Calculated properties

compound, symmetry, system, method, DMFT bandgap Eg in the PM phase [eV], effective mass enhancement from dynamical mean-field theory, Sommerfeld coefficient γ per formula unit from DMFT [mJ/(mol K²)], "max. long-lived local moment mz (DMFT, PM phase) [μB]", maximum instantaneous local moment along a single axis (DMFT) [μB], lab value
B20 MnSi, P213, "double counting: fixed, kelvin: 600", "PBEsol+DMFT at 600 K with a fixed double counting, paramagnetic", 0.0, 2.0, 12.8, 0.8, 2.04, "MnSi (P213): band gap = 0 eV (a metal, no gap), Sommerfeld coefficient = 36 mJ/(mol K²) (from C/T extrapolated to 0 K)"
TiN, -, "double counting: fixed, kelvin: 600", "PBEsol+DMFT at 600 K with a fixed double counting, paramagnetic", 0.0, 1.2, 2.3, 0.1, 1.44, "TiN (B1, Fm-3m): Sommerfeld coefficient = 3.3 mJ/(mol K²) (low-temperature specific heat); TiN (rock-salt (B1), Fm-3m): band gap = 0 eV (a metal, no gap)"
tetragonal KNi2Se2, I4/mmm, "double counting: fixed, kelvin: 600", "PBEsol+DMFT at 600 K with a fixed double counting, paramagnetic", 0.0, 1.7, 19.3, 0.3, 1.05, "KNi2Se2 (I4/mmm): band gap = 0 eV (metallic, no gap), Sommerfeld coefficient = 44 mJ/(mol K²) (with a mass enhanced only at low temperatures, from 2 to 10 K, by heat capacity, on a powder)"
tetragonal LiFeP, P4/nmm, "double counting: fixed, kelvin: 600", "PBEsol+DMFT at 600 K with a fixed double counting, paramagnetic", 0.0, 1.4, 5.2, 0.3, 1.69, "LiFeP (P4/nmm): Sommerfeld coefficient = 16.08 mJ/(mol K²) (at low temperatures, from the heat capacity above Tc, on a polycrystal)"